Simulation summary

compound  symmetry  case  method  remark  result  experiment
TiFe4Pd  F-43m  -  r²SCAN  -  normalized volume derivative of the magnetic moment, (V/M)(dM/dV) 0.82; hydrostatic bulk modulus 157 GPa  -
ZrTaNb3  Cmcm  -  r²SCAN  -  width of the hyperbolic frequency range 0.00 eV; absorptive part ε_2 of the interband dielectric function averaged from 800 to 2500 nm 34  -
trirutile MgSb₂O₆  -  -  r²SCAN  -  enthalpy of formation -1.95 eV per atom  formation enthalpy = -1743 kJ/mol (bystromite (tetragonal), powder, 298.15 K, high-temperature oxide melt solution calorimetry)
tetragonal Pt₂PrB₂C  I4/mmm, no. 139  -  r²SCAN  -  absorptive part ε_2 of the interband dielectric function averaged from 800 to 2500 nm 10  -
orthorhombic SnAuNa₄  Fmmm, no. 69  Mössbauer hyperfine parameters of 119Sn  r²SCAN  -  Sn isomer shift relative to CaSnO₃ or SnO₂ 2.14 mm/s; electric quadrupole splitting at the tin nucleus -0.62 mm/s; EFG V_zz (Sn) 7.44 ×10²¹ V/m²; asymmetry parameter of the electric field gradient at Sn 0.18  -
ZrGe2 on AlN(000-1)  -  -  r²SCAN with HSE06 band edges  this method failed its lab check  electron Schottky barrier 2.29 eV; hole Schottky barrier 3.32 eV  -
LiCa3OsO6  R-3c  -  r²SCAN  -  magnitude of C_Q(Ca) 1.42 MHz; highest nuclear quadrupole resonance frequency of calcium 0.304 MHz; EFG V_zz (O) 5.04 ×10²¹ V/m²; asymmetry parameter of the electric field gradient at O 0.10; magnitude of C_Q(O) 3.12 MHz; highest nuclear quadrupole resonance frequency of oxygen 0.933 MHz  -
TiSiO4  I-4  -1% biaxial strain in the (001) plane  GGA-PBEsol  -  strain energy 1.172 meV atom⁻¹; average in-plane normal stress (+ tensile, − compressive) -0.841 GPa  -